Task: estimate the HSE result for AgMo$_2$SbO$_8$ (I-4).
Answer: theoretical direct gap E$_g$^dir 3.26 eV, bandgap calculated with spin–orbit coupling (SOC) 2.71 eV and theoretical minimum vertical band gap in the presence of SOC 3.09 eV

Task: estimate the r2SCAN+rVV10 shifted to the HSE06 gap result for C$_{24}$H$_{36}$N$_2$O$_6$ (P-1).
Answer: direct absorption edge (α = 1 μm⁻¹) 3.80 eV, theoretical energy difference ΔE (absorption onset minus band gap) 0.04 eV, direct absorption edge (α = 10 μm⁻¹) 3.91 eV, α$_{dir}$(589 nm) 0.00 per μm and ideal solar conversion efficiency of a 0.5 micron thick PV cell without phonon-assisted absorption 0.3 %

Q: What does r2SCAN+rVV10 shifted to the HSE06 gap give for LiCrGeTe$_3$ (P2$_1$/m)?
A: The theoretical energy difference ΔE (absorption onset minus band gap) is 0.41 eV, the direct absorption edge (α = 10 μm⁻¹) is 1.44 eV, the α$_{dir}$(589 nm) is 38 per μm and the ideal solar conversion efficiency of a 0.5 micron thick PV cell without phonon-assisted absorption is 18.4 %.

Task: estimate the r2SCAN, at 300 K with vibrations result for hexagonal WSi$_2$ (P6$_2$22).
Answer: V(300 K) from r2SCAN with phonon contributions 13.45 Å3/atom
When WSi2 (I4/mmm) is measured, the volume is 13.48 Å³/atom (diffraction).